r2SCAN+rVV10 with HSE06 band edges run on 2H-S2W [P63/mmc, No. 194], As_S defect, at the chemical potential limit most favorable to the defect finished: formation energy (EF = Eg/2) = 0.21 eV
HSE06@PBE run on vacancy-ordered double perovskite Cl6Cs2Pt, P = 3 GPa finished: calculated electronic band gap = 3.05 eV [measured: Cl6Cs2Pt (Fm-3m) at ambient pressure: optical gap 2.16 eV (powder)]
PBEsol+DMFT run on orthorhombic Hf2N4VZr [Pmmm, No. 47] finished: largest persistent d-electron local moment in the paramagnet = 2.167 Bohr magnetons, maximum equal-time d-shell moment = 2.543 Bohr magnetons
r2SCAN meta-GGA run on tetragonal CuGaS4Sn [I-4, No. 82] finished: atomic volume = 22.0 Å³ per atom
r2SCAN+U+rVV10 run on Mn3PdO8 [R-3m], at 300 K finished: size of cubic forces relative to harmonic forces in per cent for classical thermal motion = 13, four-phonon percentage of the total scattering rate of heat-carrying phonons = 3, off-diagonal contribution to lattice thermal conductivity in percent = 1
r2SCAN meta-GGA run on tetragonal PdSi2SrZn [I-4m2, No. 119] finished: plasma frequency = 5.18 eV, rms Fermi velocity ⟨v_F²⟩^(1/2) = 7.90 ×10⁵ m/s, ρ·λ = 15.1 ×10⁻¹⁶ Ω m², lowest Drude plasma frequency = 5.06 eV, plasma frequency along the direction where it is highest = 5.42 eV, ρλ along the most favorable axis = 13.4 ×10⁻¹⁶ Ω m²
r2SCAN meta-GGA run on alpha-O8S2Zr finished: vibrational Helmholtz energy A_vib at 50 K = 98 meV per atom, vibrational Helmholtz energy A_vib at 100 K = 96 meV per atom, vibrational Helmholtz energy A_vib at 200 K = 88 meV per atom, vibrational Helmholtz energy A_vib at 298 K = 75 meV per atom, vibrational Helmholtz energy A_vib at 600 K = 3 meV per atom, vibrational Helmholtz energy A_vib at 1000 K = -143 meV per atom
HLE16 run on orthorhombic Cd2InNaS2Se2 [Fmm2, No. 42] finished: electron effective mass m* = 0.30 m0
HSE06 hybrid DFT run on Ra2AmSnO6 [Fm-3m] finished: calculated electronic band gap = 2.27 eV
r2SCAN meta-GGA run on tetragonal As2BaOTi2 (001) [P4/mmm, No. 123] finished: workfunction = 1.26 eV
PBEsol+SOC run on HfTi2N3 [Immm] finished: ħΩ_p = 7.1 eV, r.m.s. band velocity at the Fermi level = 0.72 ×10⁶ m/s, logarithmic average phonon frequency ω_log = 30 meV, Allen–Dynes root-mean-square phonon frequency ω2 = 39 meV, Eliashberg function moment 2∫ω α²F(ω) dω = 1000 meV², energy below which phonons contribute 50% of the EPC constant λ = 27 meV
r2SCAN+SOC run on zincblende BP, holes finished: Seebeck coefficient S at T = 300 K and doping concentration 1e+18 cm⁻³ = 511 uV/K, Seebeck coefficient S at T = 300 K and doping concentration 1e+19 cm⁻³ = 316 uV/K, Seebeck coefficient S at T = 300 K and doping concentration 1e+20 cm⁻³ = 141 uV/K, Seebeck coefficient S at T = 300 K and doping concentration 1e+21 cm⁻³ = 37 uV/K
r2SCAN+rVV10 run on monoclinic Bi2CuInO6 [C2/m, No. 12] finished: atomic volume = 13.8 Å³ per atom
HSE06+D3 run on γ-GaSe [R3m] finished: atomic volume = 23.7 Å³ per atom [measured: GaSe (P63/mmc): volume 24.13 Å³/atom (diffraction)]
r2SCAN+SOC run on Ni8Ir [I4/mmm] finished: spin magnetization = 0.83 T
r2SCAN meta-GGA run on monoclinic S2Y [P21/c, No. 14] finished: C46 = 2.0 GPa
r2SCAN+rVV10 run on BiP2O6F [P21/c] finished: calculated electronic band gap = 5.16 eV
r2SCAN meta-GGA run on Sc5TeSe4 [Immm] finished: average QTAIM atomic volume of Sc = 11.8 Å3, average QTAIM atomic volume of Te = 35.4 Å3, average QTAIM atomic volume of Se = 29.8 Å3
r2SCAN meta-GGA run on CsK3As2O5 [Cm] finished: me* at 10° from [101] = 0.88 m0, b-axis electron effective mass = 1.6 m0, effective electron mass at 23° to the c direction = 2.8 m0
rVV10 run on rhombohedral GaGe3InTe6 [R3m, No. 160], at the lattice parameters of Ge3BiGaTe6 finished: lowest optical phonon frequency at Γ (imaginary shown as negative) = 16.62 cm^-1
r2SCAN meta-GGA run on Ca3MgCu2 [P4/mmm], -0.5% biaxial strain in the (100) plane finished: lowest optical phonon frequency at Γ (imaginary shown as negative) = 71.12 cm^-1
r2SCAN meta-GGA run on orthorhombic CaPdZn2 [Pnma, No. 62] finished: DOS at the Fermi level = 0.46 per eV per atom
r2SCAN meta-GGA run on bronze-phase O2Ti finished: electronic dielectric constant = 5.53, lattice contribution to the static dielectric constant = 24.4, RI = 2.35, refractive index anisotropy (Δn) = 0.057, below-gap reflectance = 0.163, electronic polarizability volume = 5.13 Å³ per formula unit [measured: O2Ti (anatase, I41/amd): refractive index 2.534 (single crystal, at 589 nm, mean of principal indices); O2Ti (rutile, P42/mnm): electronic permittivity 7.37 (weighted mean over directions), size of the birefringence 0.287 (mean value)]
r2SCAN+rVV10 run on triclinic C14H17N3O5 [P-1, No. 2] finished: effective mass of electrons along the crystallographic a axis = 6.7 m0